Computed values

crystal	space group	case	method	remark	result	experiment
monoclinic Ni₂FeSe₄	C2/m	-	r2SCAN+rVV10	-	magnetic moment 0.2 μB per atom	-
rhombohedral Pd₂Cu₂Zn₃Sn₂	R3̄m	wavelength: 800, thickness: 10	GGA-PBEsol	-	chroma C* 7; share of sunlight that a flat surface absorbs 31 %; transmittance of daylight through a film 10 nm thick 24 %; width of the hyperbolic range of photon energy 0.00 eV; contrast of the reflectance between polarisations at 800 nm 18 points	-
V2Fe3Ni9P7	P-6	-	r²SCAN	-	volume 11 Å³ per atom	-
α-Ta2C	P-3m1	+3% uniaxial strain along [0001]	GGA-PBEsol	-	uniaxial stress, positive in tension 12.58 GPa	-
cubic MgIr	Pm3̄m	-	r²SCAN	-	bulk modulus 159 GPa	-
orthorhombic FeMn₂Ti₂O₈	Cmce	-	r²SCAN	-	largest spin moment on one atom 4.110 μB	-
trigonal Nb₂TiC₃	P3̄m1	-	SevenNet-0 (machine-learned potential)	-	lowest optical phonon at the zone centre (negative if imaginary) 99.25 cm⁻¹	-
hexagonal HfBe₇	P6̄m2	-	PET-OMAD-S (machine-learned potential)	doubtful: the cell and its end members may not have kept one structure	energy of mixing from Be and Hf in the P63/mmc structure 229.9 meV/atom	-
cubic HgTe	F4̄3m	-	GGA-PBE	-	volume 37 Å³ per atom	volume = 33.85 Å³/atom (diffraction)
orthorhombic NiGeTe	Pca2₁	-	r²SCAN	-	volume 19 Å³ per atom	-
Sr2LaNi	Cmcm	-	r²SCAN	-	volume 38 Å³ per atom	-
cubic ZrAu₂Zn(331) slab	Fm3̄m	-	r2SCAN+rVV10	-	work function 4.5 eV	-
InP (thickness 1.06 µm, doping 3e16 cm⁻³)	-	-	GGA-PBEsol	-	energy above the binaries 0.0 meV per atom	-
tetragonal SrTiO₃	P4mm	-	MACE-MPA-0+D3(BJ) (machine-learned potential)	-	lowest optical phonon at the zone centre (negative if imaginary) -43.27 cm⁻¹	-
cubic GaAs	-	pressure: 1.5 GPa	PBE+D3	-	volume 23 Å³ per atom	GaAs (F-43m) at ambient pressure: volume = 22.59 Å³/atom (diffraction)
rhombohedral PtGeTe₃	R3m	-	optB86b-vdW	-	calculated band gap 0.0 eV	-